{"formula": "B2 MgTl", "sg": "Pm-3m", "xc": "DFT (r2SCAN)", "Tl 6s orbital occupancy per atom": 1.7, "thallium 6s band centre (filled states only, Fermi level at zero) [eV]": -6.33, "Tl 6p orbital occupancy per atom": 2.6, "thallium 6p band centre (filled states only, Fermi level at zero) [eV]": -2.77}
{"formula": "Bi8Te6.75Se2.25", "sg": "R-3m, rhombohedral", "case": "randomly mixed alloy", "xc": "r2SCAN+rVV10", "volume per atom [Å^3/atom]": 33.7}
{"formula": "rhombohedral LiSbSe2", "sg": "R-3m, rhombohedral", "xc": "PET-OMat-S (machine-learned potential)", "remark": "without LO-TO splitting", "ω_max(Γ) [cm⁻¹]": 230}
{"formula": "orthorhombic lanthanum hafnium fluoride LaHf2F11", "sg": "Ibam, orthorhombic", "xc": "DFT (r2SCAN)", "E_hull [meV per atom]": 8, "cohesive energy (E_coh) [eV/atom]": 6.07, "density [g/cm^3]": 5.37, "SOC-corrected formation energy [eV/atom]": -4.188}
{"formula": "hexagonal La5YSn3 intermetallic", "sg": "P63/mcm, hexagonal", "xc": "DFT (r2SCAN)", "La 5d orbital occupancy per atom": 2.2, "lanthanum 5d band centre (filled states only, Fermi level at zero) [eV]": -1.51, "La 4f orbital occupancy per atom": 0.1, "lanthanum 4f band centre (filled states only, Fermi level at zero) [eV]": -1.07, "Y 4d orbital occupancy per atom": 1.9, "yttrium 4d band centre (filled states only, Fermi level at zero) [eV]": -1.27}
{"formula": "BaEu2CoO5", "sg": "Immm", "xc": "r2SCAN+U", "resistivity × MFP, worst axis [×10⁻¹⁶ Ω m²]": 135, "spin polarization P of the electric current [%]": 100}
{"formula": "sillimanite (Al2SiO5)", "sg": "Pnma, orthorhombic", "case": "holes in the valence band", "xc": "r2SCAN + SOC", "Seebeck coefficient at 600 K and a carrier concentration of 1e+18 cm⁻³ [uV/K]": 807, "Seebeck coefficient at 600 K and a carrier concentration of 1e+19 cm⁻³ [uV/K]": 608, "Seebeck coefficient at 600 K and a carrier concentration of 1e+20 cm⁻³ [uV/K]": 410, "Seebeck coefficient at 600 K and a carrier concentration of 1e+21 cm⁻³ [uV/K]": 216}
{"formula": "triclinic strontium lead platinum oxide Sr4PbPt4O11", "sg": "P-1, triclinic", "xc": "DFT (r2SCAN)", "hole effective mass along [100] [m₀]": 6.3, "hole effective mass mh* at 3° from the (001) normal [m₀]": 32}
{"formula": "PtPdGeSi", "sg": "P4mm", "xc": "r2SCAN+SOC", "electronic density of states near the Fermi level (within about 0.2 eV) [states/eV per atom]": 0.179}
{"formula": "potassium nitrate phase IV", "xc": "DFT (r2SCAN)", "conduction-band effective mass along b [m₀]": 3.9, "electron effective mass along [001] [m₀]": 32, "effective mass of electrons along the crystallographic a axis [m₀]": 37}
{"formula": "monoclinic BeSiAsP", "sg": "Cc, monoclinic", "case": "As vacancy defect", "xc": "r2SCAN with HSE06 band edges", "0–0 transition energy for electron capture starting from charge state +1 [eV]": 0.89, "dFC (electron capture, initial charge state +1) [eV]": 0.24, "average phonon energy ⟨ħω⟩ for electron trapping at a defect of charge +1 [meV]": 35, "lower bound on the Huang–Rhys factor S for electron capture in charge state +1": 6.8, "classical energy barrier to non-radiative electron capture by the defect in charge state +1 [eV]": 0.44, "free-to-bound emission peak (radiative electron capture, initial q = +1) [eV]": 0.65}
{"formula": "orthorhombic hafnium vanadium tin oxide HfVSn2O8", "sg": "Immm, orthorhombic", "xc": "PBEsol+SOC", "remark": "doubtful: it includes the strain energy of another functional's geometry", "energy relative to the composition-weighted average of VSnO4 and HfSnO4 in their Cmmm forms [meV per atom]": 20.23}
{"formula": "tetragonal Zr2Pd2InBi intermetallic", "sg": "I-42d, tetragonal", "case": "at T = 300 K", "xc": "DFT (r2SCAN)", "lattice contribution to the thermal conductivity along a within one grain of size 100 nm [W m⁻¹ K⁻¹]": 3.8, "b-axis κph within one 100 nm crystallite [W m⁻¹ K⁻¹]": 3.8, "κL along c in a single 100 nm grain [W m⁻¹ K⁻¹]": 3.6}
{"formula": "Cd3Ti gate electrode on ZrO2", "xc": "r2SCAN with HSE06 band edges", "remark": "a learned potential made the glass; doubtful", "p-type Schottky barrier [eV]": 4.06}
{"formula": "orthorhombic ScRhAgAu intermetallic", "sg": "Pmmm, orthorhombic", "xc": "DFT (r2SCAN)", "Au 5d orbital occupancy per atom": 9.6, "gold 5d band centre (filled states only, Fermi level at zero) [eV]": -5.35}
{"formula": "Sc2Pd2Ga3Ge", "sg": "Cm", "xc": "DFT (r2SCAN)", "reflectivity at 450 nm [%]": 51, "reflectivity at 550 nm [%]": 53, "reflectivity at 633 nm [%]": 54, "reflectivity at 650 nm [%]": 54}
{"formula": "tetragonal MoCu5 intermetallic", "sg": "P4/mmm, tetragonal", "xc": "DFT (r2SCAN)", "ε″ (interband, 0.5 eV)": 80, "ε″ (interband, 0.75 eV)": 77, "ε″ (interband, 1 eV)": 35, "ε″ (interband, 1.25 eV)": 25, "ε″ (interband, 1.5 eV)": 23, "ε″ (interband, 2 eV)": 16}
{"formula": "tetragonal NbAu3 intermetallic", "sg": "P4/mmm, tetragonal", "xc": "DFT (PBEsol)", "bulk modulus B0 [GPa]": 185}
{"formula": "orthorhombic ScRuRhIn intermetallic", "sg": "Pmmm, orthorhombic", "xc": "DFT (r2SCAN)", "ε″ (interband, 3 eV)": 13, "ε″ (interband, 5 eV)": 12}
{"formula": "largely disordered Hf3Pt gate electrode on ZrO2, with 4.5 interfacial O atoms per nm²", "xc": "r2SCAN with HSE06 band edges", "remark": "a learned potential made the glass; doubtful", "p-type Schottky barrier [eV]": 4.278}
{"formula": "Pnma LaYO3(100) on Fm-3m Ni(110)", "xc": "r2SCAN+rVV10", "remark": "an idealized interface; this method failed its lab check", "ion-clamped inverse interfacial capacitance Ci⁻¹ [m²/F]": -1.0, "EOT increase with ions held fixed [Å]": -0.3}
{"formula": "orthorhombic SnCu2SeS2", "sg": "Cmc21, orthorhombic", "case": "at T = 300 K", "xc": "DFT (r2SCAN)", "lattice contribution to the thermal conductivity along a within one grain of size 100 nm [W m⁻¹ K⁻¹]": 2.2, "b-axis κph within one 100 nm crystallite [W m⁻¹ K⁻¹]": 2.1, "κL along c in a single 100 nm grain [W m⁻¹ K⁻¹]": 2.4}
{"formula": "monoclinic strontium scandium protactinium oxide Sr2ScPaO6", "sg": "P21/c, monoclinic", "xc": "DFT (r2SCAN)", "E_hull [meV per atom]": 0.0, "cohesive energy (E_coh) [eV/atom]": 6.75, "density [g/cm^3]": 6.24, "SOC-corrected formation energy [eV/atom]": -3.659}
{"formula": "tetragonal yttrium telluride Y2Te", "sg": "I4/mmm, tetragonal", "xc": "r2SCAN+rVV10", "density [g/cm^3]": 6.19, "decomposition energy (negative if stable) [meV per atom]": 76, "cohesive energy (E_coh) [eV/atom]": 4.73, "total density of states (TDOS) at EF [per eV per atom]": 0.55}
{"formula": "orthorhombic TaYN2O", "sg": "Fmmm, orthorhombic", "xc": "DD-RSH-CAM", "computed E_gap [eV]": 1.73, "experimental value": "TaYN2O (alloy, Pnma): band gap 2.1 eV (diffuse reflectance)"}
{"formula": "4H-SnS2", "sg": "P63mc", "case": "Sn vacancy, in the growth that favours it most", "xc": "r2SCAN+rVV10 with HSE06 band edges", "formation energy with the Fermi level at midgap [eV]": 2.40}
{"formula": "trigonal cesium zinc aluminum fluoride CsZnAlF6", "sg": "P312, trigonal", "xc": "hybrid DFT (HSE06)", "computed lowest direct bandgap [eV]": 7.879}
{"formula": "monoclinic palladium platinum bromide PdPt2Br6", "sg": "C2/c, monoclinic", "xc": "r2SCAN+rVV10", "E_form [eV/atom]": -0.27}
{"formula": "cubic YScZnAl intermetallic", "sg": "F-43m, cubic", "xc": "DFT (r2SCAN)", "stiffness coefficient c11 [GPa]": 104, "stiffness coefficient c12 [GPa]": 57.2, "stiffness coefficient c44 [GPa]": 74.5}
{"formula": "C6H5NO3", "sg": "P21/m", "case": "at 1 GPa", "xc": "r2SCAN+D3(BJ)", "a [Å]": 6.679, "lattice constant b [Å]": 5.715, "c-axis length [Å]": 7.692, "density [g/cm^3]": 1.705, "average nearest-neighbor distance [Å]": 1.143}
{"formula": "monoclinic titanium vanadium chloride TiVCl6", "sg": "C2/m, monoclinic", "case": "Cd substituting for vanadium, 1-in-4 replacement", "xc": "HISS", "computed largest spacing between adjacent energy levels near the Fermi level [eV]": 1.734, "computed E_gap (HOMO-LUMO) [eV]": 1.734, "M_tot per cell [μB]": 3, "largest single-site spin moment (m_max) [μB]": 2.411}
{"formula": "trigonal sodium lithium rhodium hydride Na2LiRhH6", "sg": "P-3m1, trigonal", "case": "biaxial ε∥ = -1.6%, (0001) plane", "xc": "DFT (PBEsol)", "lowest q = 0 optical phonon frequency ν_opt (minus sign if imaginary) [cm⁻¹]": 136.1}